Calculated properties

Within r²SCAN, AgZn3F8 [Cm, No. 8] is found to have a single-crystal elastic constant C44 of 8.1 GPa, a single-crystal elastic constant C55 of 20.8 GPa, a single-crystal elastic constant C66 of 14.1 GPa, a single-crystal elastic constant C15 of 17.2 GPa, a single-crystal elastic constant C25 of 6.5 GPa and a single-crystal elastic constant C35 of -0.9 GPa.
Cu2Mg2O3 [Pm, No. 6] was studied in r²SCAN, where its heat of formation equals -1.89 eV per atom.
As measured, unstrained Mg3BN3 (P63/mmc) has a volume of 12.46 Å³/atom (diffraction). Within PBEsol, Mg3BN3 [P4/mmm] (+1% uniaxial strain along [001]) is found to have an average volume per atom of 10.7 A^3/atom.
An Ag-on-In antisite defect in Ag2InGaO4 [P-3m1, No. 164] was studied in r2SCAN with HSE06 band edges, where its zero-phonon line (ZPL) for electron capture at q = +1 equals 1.11 eV, its relaxation energy E_rel (electron capture, initial charge +1) equals 0.32 eV, its mean phonon energy E_ph for capture of an electron by the +1 charge state equals 54 meV and its PL peak position for radiative electron capture by the +1 charge state equals 0.78 eV.
Substitutional Al on the Ga site adjacent to substitutional B on the Ga site in GaN was studied in HSE06, where its binding energy E_b (energy cost of separating the pair) for Al(Ga) (q = 0) + B(Ga) (q = +1) -> (Al(Ga)–B(Ga)) (q = +1) equals 0.02 eV and its binding energy E_b (energy cost of separating the pair) for Al(Ga) (q = 0) + B(Ga) (q = 0) -> (Al(Ga)–B(Ga)) (q = 0) equals -0.05 eV.
Within HSEsol, Ga2Se5 [I4/m, No. 87] is found to have an average volume per atom of 24.0 A^3/atom.
Zr3TaO3NS4 [P21] was studied in HSE06, where its calculated band gap E_g equals 3.03 eV.
Within r²SCAN, Zr2CoAl3 [P63/mmc] is found to have a net magnetic moment μ of 0.42 μB/atom.